DFT results

r²SCAN run on CsCl-type HfOs finished: lowest optical vibration at Γ = 156 cm⁻¹, highest vibration at Γ, without the longitudinal shift = 156 cm⁻¹
revPBE+D3(BJ)-ATM run on Y2Te2Se, sheet, two layers, turned 180°, Te over Te finished: binding energy of the two layers = 0.349 J/m²
GGA-PBE run on GdTaN2 [P63/mmc] finished: shear modulus = 151.8 GPa, Young's modulus = 375 GPa
r²SCAN run on AgI [P3m1] finished: electronic permittivity by r2SCAN = 5.04 [experiment: AgI (phase not stated): electronic permittivity 4.9]
GGA-PBE run on tetragonal lead titanium oxide [P4mm], at 10 GPa finished: theoretical band gap = 1.6 eV
derived from a Pourbaix diagram (r²SCAN+rVV10, with tabulated energies of ions and oxides) run on MnSnO4 [P2/c] finished: largest driving force per Mn atom to decompose in water at pH 0 from 1.23 to 1.8 V = 0.95 eV
r²SCAN run on Mg2SnGeP4 [I-42m] finished: volume = 23 Å³ per atom
LDA run on GaAl2BN4 [P3m1] finished: theoretical band gap = 1.8 eV